Computed values

Calculations on HoLiP4O12 in C2/c (for T = 300 K) with DFT (r2SCAN) yield a lattice thermal conductivity (k_L) of 2.8 W/(m K), a lattice contribution to thermal conductivity in the isotopically pure limit of 2.8 W/(m K), a κ_lat (grain size 100 nm) of 2.1 W/(m K), a lattice thermal diffusivity α_L of 1.3 mm²/s, an isochoric heat capacity Cv of 2.13 MJ/(m³ K) and an anharmonic linewidth/frequency (heat-capacity-weighted, %) of 1.7. With PBEsol+D3, we obtain for KRb3S2 in P-4m2 a CBM effective mass of 0.33 m_e. Calculations on C6H16CoN10O8 in P-1 with r2SCAN+rVV10 shifted to the HSE06 gap yield a RI at 589 nm (vibration direction 24° from b) of 1.51, a RI at 589 nm (vibration direction 45° from a) of 1.64 and a refractive index at 589 nm in another direction 45° from the a axis of 1.72. With DFT-PBEsol, we obtain for SrMg3SiN4 in I41/a a ΔH_f of -1.1 eV/atom. Calculations on SrBa5S6 in C2/m with r2SCAN+rVV10 yield a Ba RMS displacement per axis at 0 K of 0.039 Å, a Sr RMS displacement per axis at 0 K of 0.044 Å and a S RMS displacement per axis at 0 K of 0.056 Å. Calculations on a potassium-for-barium substitution in Y2BaTe4 in Pnma with DD-RSH-CAM yield a (-1/0) defect level above the top of the valence band of 0.03 eV and a (-1/0) defect level below the bottom of the conduction band of 1.56 eV. Calculations on NiCoY2Si4 in Amm2 with DFT (r2SCAN) yield a bare Drude plasma energy of 4.61 eV, a lowest bare plasma energy over all polarisations of 2.65 eV, a lowest volume plasmon energy E_p of 17.12 eV, an opaque-surface solar absorptance α_sol of 47 %, a visible transmittance T_vis at a film thickness of 10 nm of 29 % and a spectral extent of optical hyperbolicity of 0.00 eV. With hybrid DFT (HSE06), we obtain for Ga7AlAs7Sb in R3m a theoretical energy gap of 0.5 eV. With DFT (r2SCAN), we obtain for NiHfGe in F-43m an α_e of 0.202, an electron polaron stabilization energy of 6.8 meV, a polaronic electron mass of 0.69 m_e, a hole polaron coupling constant (Froehlich alpha) of 0.217 and an E_bind of the hole polaron of 7.3 meV. As measured, CaSiO3 (wollastonite, P-1) has a Debye temperature of 594 K (from elastic constants). Calculations on pseudowollastonite (CaSiO3) in C2/c with DFT (r2SCAN) yield a highest phonon frequency ω_max of 1171 1/cm, an average phonon frequency of 449 1/cm, a Debye temperature from the mean phonon frequency of 862 K, a widest phononic band gap of 173 1/cm, a zero-point vibrational energy of 83.6 meV/atom and an isochoric specific heat capacity (298 K) of 0.738 J/(g K). With DFT (r2SCAN), we obtain for a lithium/gallium phosphide (100) Schottky junction an interfacial energy γ of -2.53 J m-2. Calculations on NiCrSrP2 in I-4m2 with PBEsol+DMFT yield a largest local d moment surviving at long times in the paramagnet of 0.712 μB and a max. d-shell μ_inst of 2.086 μB. Calculations on HfZrO4 in I41md with DFT (r2SCAN) yield a vibrational frequency with the highest IR intensity of 448 1/cm, an integrated IR intensity (strongest peak) of 2108 km/mol, a summed IR intensity ΣI_IR of 6935 km/mol and a frequency of the highest polar LO mode of 735 1/cm. Measurements on unstrained BiLa2O2 (I4/mmm) find a = 4.084 Å (powder). With DFT (r2SCAN), we obtain for anti-ThCr2Si2-type BiLa2O2 (biaxial ε_∥ = +0.8%, (001) plane) a unit cell dimension a of 4.111 Å, a lattice parameter c of 14.16 Å, a ρ_calc of 7.202 g/cm³, an avg. NN distance r_NN of 2.650 Å, a distance from lanthanum to the closest atom in its first coordination shell of 2.380 Å and a maximum distance from La to its first-shell neighbors of 2.380 Å. With DFT (r2SCAN), we obtain for GaPt5Ni2Y2 in P4/mbm a μ_Ni of 0.25 μB. With DFT (r2SCAN), we obtain for PtCoMg4La2 in Amm2 a Bader volume averaged over La sites of 26.9 Å^3, a Bader volume averaged over Mg sites of 12.6 Å^3, a Bader volume averaged over Co sites of 39.8 Å^3 and a Bader volume averaged over Pt sites of 43.1 Å^3.